First-principles data

At the r²SCAN level, Ca2 O8 Sn3 [C2/m] shows a highest phonon frequency ω$_{max}$ of 661 cm⁻¹, a zone-center wavenumber ν$_{LO}$ of the highest longitudinal mode of 661 cm⁻¹, a mean phonon frequency of 353 cm⁻¹, a Debye temperature Θ$_D$ based on the mean phonon frequency ⟨ω⟩ of 678 K, a maximum phonon gap width Δω$_{max}$ of 0 cm⁻¹ and a ZPE of 65.7 meV per atom.
According to r²SCAN, Cr3Si-type Ti$_3$Pt has a highest phonon frequency ω$_{max}$ of 320 cm⁻¹, a mean phonon frequency of 181 cm⁻¹, a Debye temperature Θ$_D$ based on the mean phonon frequency ⟨ω⟩ of 347 K, a maximum phonon gap width Δω$_{max}$ of 0 cm⁻¹, a ZPE of 33.6 meV per atom and a specific isochoric heat capacity c$_v$ at T = 298 K of 0.275 kJ/(kg K).
According to r²SCAN, K2 O4 U1 [I4/mmm] has a highest phonon frequency ω$_{max}$ of 798 cm⁻¹ and a zone-center wavenumber ν$_{LO}$ of the highest longitudinal mode of 782 cm⁻¹.
According to r²SCAN+rVV10, Ba4 K1 O1 Sb3 [I4/mcm] has a highest phonon frequency ω$_{max}$ of 327 cm⁻¹, a zone-center wavenumber ν$_{LO}$ of the highest longitudinal mode of 326 cm⁻¹, a mean phonon frequency of 110 cm⁻¹, a Debye temperature Θ$_D$ based on the mean phonon frequency ⟨ω⟩ of 211 K, a maximum phonon gap width Δω$_{max}$ of 99 cm⁻¹ and a ZPE of 20.5 meV per atom.
According to r²SCAN+U, Ca1 Mn1 O6 Sb1 [P-31c] (remark: may be too low, without LO-TO splitting) has a highest phonon frequency ω$_{max}$ of 665 cm⁻¹.
At the r²SCAN level, Cd2 Na3 O6 Sb1 [C2/m] shows a highest phonon frequency ω$_{max}$ of 599 cm⁻¹, a zone-center wavenumber ν$_{LO}$ of the highest longitudinal mode of 598 cm⁻¹, a mean phonon frequency of 295 cm⁻¹, a Debye temperature Θ$_D$ based on the mean phonon frequency ⟨ω⟩ of 565 K, a maximum phonon gap width Δω$_{max}$ of 10 cm⁻¹ and a ZPE of 54.8 meV per atom.
At the r²SCAN level, Ba1 Mn1 P2 S8 [P-3] (remark: may be too low, without LO-TO splitting) shows a highest phonon frequency ω$_{max}$ of 593 cm⁻¹.
According to r²SCAN, MoN [P63/mmc] has a highest phonon frequency ω$_{max}$ of 615 cm⁻¹, a mean phonon frequency of 367 cm⁻¹, a Debye temperature Θ$_D$ based on the mean phonon frequency ⟨ω⟩ of 704 K, a maximum phonon gap width Δω$_{max}$ of 108 cm⁻¹, a ZPE of 68.2 meV per atom and a specific isochoric heat capacity c$_v$ at T = 298 K of 0.344 kJ/(kg K).
At the r²SCAN level, Zn3Se2S [Cc] shows a highest phonon frequency ω$_{max}$ of 323 cm⁻¹, a zone-center wavenumber ν$_{LO}$ of the highest longitudinal mode of 323 cm⁻¹, a mean phonon frequency of 173 cm⁻¹, a Debye temperature Θ$_D$ based on the mean phonon frequency ⟨ω⟩ of 333 K, a maximum phonon gap width Δω$_{max}$ of 45 cm⁻¹ and a ZPE of 32.3 meV per atom.
According to r²SCAN+rVV10, Ag3 Cs1 Sm2 Te5 [Cmcm] has a highest phonon frequency ω$_{max}$ of 158 cm⁻¹, a zone-center wavenumber ν$_{LO}$ of the highest longitudinal mode of 158 cm⁻¹, a mean phonon frequency of 89 cm⁻¹, a Debye temperature Θ$_D$ based on the mean phonon frequency ⟨ω⟩ of 171 K, a maximum phonon gap width Δω$_{max}$ of 0 cm⁻¹ and a ZPE of 16.6 meV per atom.
According to r²SCAN, Cr5 In1 Se8 [Cm] (remark: has imaginary modes; may be too low, without LO-TO splitting) has a highest phonon frequency ω$_{max}$ of 298 cm⁻¹.
At the r²SCAN+rVV10 level, Ag1 Ga1 Se1 Te1 [Cc] shows a highest phonon frequency ω$_{max}$ of 255 cm⁻¹, a zone-center wavenumber ν$_{LO}$ of the highest longitudinal mode of 255 cm⁻¹, a mean phonon frequency of 128 cm⁻¹, a Debye temperature Θ$_D$ based on the mean phonon frequency ⟨ω⟩ of 245 K, a maximum phonon gap width Δω$_{max}$ of 29 cm⁻¹ and a ZPE of 23.7 meV per atom.
At the r²SCAN+rVV10 level, CH$_6$N$_2$ [P2$_1$/c] shows a highest phonon frequency ω$_{max}$ of 3499 cm⁻¹, a zone-center wavenumber ν$_{LO}$ of the highest longitudinal mode of 3499 cm⁻¹, a mean phonon frequency of 1360 cm⁻¹, a Debye temperature Θ$_D$ based on the mean phonon frequency ⟨ω⟩ of 2608 K, a maximum phonon gap width Δω$_{max}$ of 1247 cm⁻¹ and a ZPE of 252.8 meV per atom.
At the r²SCAN level, Na6 P4 Pb3 S16 [R3m] shows a highest phonon frequency ω$_{max}$ of 569 cm⁻¹, a zone-center wavenumber ν$_{LO}$ of the highest longitudinal mode of 568 cm⁻¹, a mean phonon frequency of 214 cm⁻¹, a Debye temperature Θ$_D$ based on the mean phonon frequency ⟨ω⟩ of 410 K, a maximum phonon gap width Δω$_{max}$ of 114 cm⁻¹ and a ZPE of 39.8 meV per atom.
According to r²SCAN, ScAlWO6 [P-31c] has a highest phonon frequency ω$_{max}$ of 844 cm⁻¹, a mean phonon frequency of 414 cm⁻¹, a Debye temperature Θ$_D$ based on the mean phonon frequency ⟨ω⟩ of 795 K, a maximum phonon gap width Δω$_{max}$ of 47 cm⁻¹, a ZPE of 77.0 meV per atom and a specific isochoric heat capacity c$_v$ at T = 298 K of 0.454 kJ/(kg K).
At the r²SCAN level, cubic Co$_2$NbSn shows a highest phonon frequency ω$_{max}$ of 245 cm⁻¹, a mean phonon frequency of 173 cm⁻¹, a Debye temperature Θ$_D$ based on the mean phonon frequency ⟨ω⟩ of 331 K, a maximum phonon gap width Δω$_{max}$ of 0 cm⁻¹, a ZPE of 32.1 meV per atom and a specific isochoric heat capacity c$_v$ at T = 298 K of 0.285 kJ/(kg K).
At the r²SCAN+U level, MgTi2O4 [Imma] shows a highest phonon frequency ω$_{max}$ of 776 cm⁻¹, a zone-center wavenumber ν$_{LO}$ of the highest longitudinal mode of 776 cm⁻¹, a mean phonon frequency of 372 cm⁻¹, a Debye temperature Θ$_D$ based on the mean phonon frequency ⟨ω⟩ of 714 K, a maximum phonon gap width Δω$_{max}$ of 0 cm⁻¹ and a ZPE of 69.2 meV per atom.
According to r²SCAN, Ga3 In2 La3 O12 [Ia-3d] has a highest phonon frequency ω$_{max}$ of 684 cm⁻¹, a mean phonon frequency of 327 cm⁻¹, a Debye temperature Θ$_D$ based on the mean phonon frequency ⟨ω⟩ of 627 K, a maximum phonon gap width Δω$_{max}$ of 10 cm⁻¹, a ZPE of 60.8 meV per atom and a specific isochoric heat capacity c$_v$ at T = 298 K of 0.378 kJ/(kg K).
According to r²SCAN, Ca1 In2 O4 [Pnma] has a highest phonon frequency ω$_{max}$ of 660 cm⁻¹, a zone-center wavenumber ν$_{LO}$ of the highest longitudinal mode of 660 cm⁻¹, a mean phonon frequency of 309 cm⁻¹, a Debye temperature Θ$_D$ based on the mean phonon frequency ⟨ω⟩ of 593 K, a maximum phonon gap width Δω$_{max}$ of 9 cm⁻¹ and a ZPE of 57.5 meV per atom.
According to r²SCAN, kagome FeSn [P6/mmm] has a highest phonon frequency ω$_{max}$ of 264 cm⁻¹, a mean phonon frequency of 159 cm⁻¹, a Debye temperature Θ$_D$ based on the mean phonon frequency ⟨ω⟩ of 304 K, a maximum phonon gap width Δω$_{max}$ of 0 cm⁻¹, a ZPE of 29.5 meV per atom and a specific isochoric heat capacity c$_v$ at T = 298 K of 0.270 kJ/(kg K). Experimentally, it has a Debye temperature of 311 K (calorimetric, low-temperature heat capacity).
According to r²SCAN, Cu2 O4 Y1 [C2/c] has a highest phonon frequency ω$_{max}$ of 655 cm⁻¹, a zone-center wavenumber ν$_{LO}$ of the highest longitudinal mode of 652 cm⁻¹, a mean phonon frequency of 352 cm⁻¹, a Debye temperature Θ$_D$ based on the mean phonon frequency ⟨ω⟩ of 675 K, a maximum phonon gap width Δω$_{max}$ of 0 cm⁻¹ and a ZPE of 65.4 meV per atom.
At the r²SCAN+rVV10 level, Ag1 In1 Se3 Zn1 [Cm] shows a highest phonon frequency ω$_{max}$ of 250 cm⁻¹, a zone-center wavenumber ν$_{LO}$ of the highest longitudinal mode of 250 cm⁻¹, a mean phonon frequency of 133 cm⁻¹, a Debye temperature Θ$_D$ based on the mean phonon frequency ⟨ω⟩ of 255 K, a maximum phonon gap width Δω$_{max}$ of 9 cm⁻¹ and a ZPE of 24.7 meV per atom.
According to r²SCAN+rVV10, Cd(C$_2$H$_6$OS)$_2$(SCN)$_2$ [P-1] has a highest phonon frequency ω$_{max}$ of 3154 cm⁻¹, a mean phonon frequency of 993 cm⁻¹, a Debye temperature Θ$_D$ based on the mean phonon frequency ⟨ω⟩ of 1904 K, a maximum phonon gap width Δω$_{max}$ of 865 cm⁻¹, a ZPE of 184.6 meV per atom and a specific isochoric heat capacity c$_v$ at T = 298 K of 0.867 kJ/(kg K).
According to r²SCAN, Ga1 Ir1 La1 O6 [P-31c] has a highest phonon frequency ω$_{max}$ of 737 cm⁻¹, a mean phonon frequency of 349 cm⁻¹, a Debye temperature Θ$_D$ based on the mean phonon frequency ⟨ω⟩ of 669 K, a maximum phonon gap width Δω$_{max}$ of 34 cm⁻¹, a ZPE of 64.9 meV per atom and a specific isochoric heat capacity c$_v$ at T = 298 K of 0.347 kJ/(kg K).